SiGe7 (P-4m2, no. 115), ε_[110] = -1%, uniaxial
functional: Tersoff (force field)
average volume per atom: 22.2 Å^3/atom

barium scandium bismuth oxide Ba2ScBiO6 (R-3, no. 148)
functional: MACE-MPA-0+D3(BJ) (machine-learned potential)
average volume per atom: 15.0 Å^3/atom

LiO2Br (P4_2/ncm, no. 138), -1.2% (001) biaxial strain
functional: rev-vdW-DF2
average volume per atom: 14.0 Å^3/atom

aluminum gallium telluride AlGaTe5 (I-4, no. 82)
functional: PBEsol+D3(BJ)
average volume per atom: 28.1 Å^3/atom

Cu4Ge3SiO12 (Pmm2, no. 25)
functional: r2SCAN+rVV10
average volume per atom: 11.6 Å^3/atom

sodium zirconium osmium oxide Na2ZrOsO6 (Fm-3m, no. 225)
functional: DFT (r2SCAN)
average volume per atom: 12.4 Å^3/atom

barium copper fluoride Ba2CuF6 (I4/mmm, no. 139)
functional: SevenNet-0 (machine-learned potential)
average volume per atom: 15.7 Å^3/atom
experimental value: Ba2CuF6 (Cmce): volume = 15.09 Å³/atom (diffraction)

Y4BiSeS2 (P2/m, no. 10)
functional: DFT (r2SCAN)
average volume per atom: 24.3 Å^3/atom

TiMnGa (I4mm)
functional: hybrid DFT (HSE06)
average volume per atom: 13.5 Å^3/atom

Hf4SnC2As (P-6m2, no. 187)
functional: DFT-PBEsol
average volume per atom: 16.2 Å^3/atom

Li9NSe3 (Pm-3m, no. 221)
functional: DFT-PBEsol
average volume per atom: 14.0 Å^3/atom

calcium platinum arsenide CaPtAs (I4_1md, no. 109)
functional: DFT (r2SCAN)
average volume per atom: 21.4 Å^3/atom